crystal & symmetry & functional & result & lab value \\
\hline
TiTa3 & P4/mmm & r2SCAN & d ln M/d ln V 8.61; inverse volume compressibility 160 GPa & - \\
Fe3Ir & Fm-3m & r2SCAN & d ln M/d ln V 0.37; inverse volume compressibility 222 GPa & - \\
La3Co2Ge7 & Cmmm & r2SCAN & d ln M/d ln V 6.83; inverse volume compressibility 89.9 GPa & - \\
MgTi3Ir4 & R-3m & r2SCAN & d ln M/d ln V 2.80; inverse volume compressibility 205 GPa & - \\
Ca2FePdO6 & P21/c & r2SCAN+U & d ln M/d ln V 0.49 & - \\
Y2Ti2GeSi & P4mm & r2SCAN & d ln M/d ln V 0.48; inverse volume compressibility 92.5 GPa & - \\
TiFePd6 & P4/mmm & r2SCAN & d ln M/d ln V 0.01; inverse volume compressibility 191 GPa & - \\
V12CrAl3 & Pmmm & r2SCAN & d ln M/d ln V 3.79 & - \\
TaNb2Se4S2 & Cm & r2SCAN+rVV10 & d ln M/d ln V 0.59; inverse volume compressibility 37.1 GPa & - \\
Co2PdAl3 & P4/mmm & r2SCAN & d ln M/d ln V 2.10; inverse volume compressibility 172 GPa & - \\
ScCoNiSn & F-43m & r2SCAN & d ln M/d ln V 0.77; inverse volume compressibility 133 GPa & - \\
Ca2MgPtO6 & P21/c & r2SCAN & d ln M/d ln V 0.11; inverse volume compressibility 145 GPa & - \\
BaIn2CrF8 & P-1 & r2SCAN+U & d ln M/d ln V 0.02; inverse volume compressibility 33.5 GPa & - \\
ordered Ba2.5Sr2.5Bi3 & Amm2 & r2SCAN+rVV10 & d ln M/d ln V 0.01; inverse volume compressibility 27.6 GPa & - \\
YbCuW2O8 & P2/c & r2SCAN & d ln M/d ln V -0.44; inverse volume compressibility 102 GPa & - \\
MgRhGa & I4mm & r2SCAN & d ln M/d ln V 1.86; inverse volume compressibility 96.4 GPa & - \\
tetragonal chromium monoboride & - & r2SCAN & d ln M/d ln V 19.0; inverse volume compressibility 265 GPa & CrB (Cmcm): bulk modulus 269 GPa (powder, X-ray diffraction under hydrostatic compression) \\
FePd6Ag & P4/mmm & r2SCAN & d ln M/d ln V 0.25; inverse volume compressibility 170 GPa & - \\
Nb2Mn3Fe & C2 & r2SCAN & d ln M/d ln V 1.84; inverse volume compressibility 127 GPa & - \\
Ti4Mn3Pt & Pmmm & r2SCAN & d ln M/d ln V 8.20; inverse volume compressibility 150 GPa & - \\
CePdSn & Pnma & r2SCAN & d ln M/d ln V 0.66; inverse volume compressibility 81.1 GPa & - \\
ZnMnAl4Se8 & P-4 & r2SCAN+rVV10 & d ln M/d ln V 0.03; inverse volume compressibility 44.3 GPa & - \\
CuIrTeO6 & P-31c & r2SCAN & d ln M/d ln V 0.02; inverse volume compressibility 121 GPa & - \\
mu-Nb6Co7 & R-3m & r2SCAN & d ln M/d ln V 1.63; inverse volume compressibility 199 GPa & - \\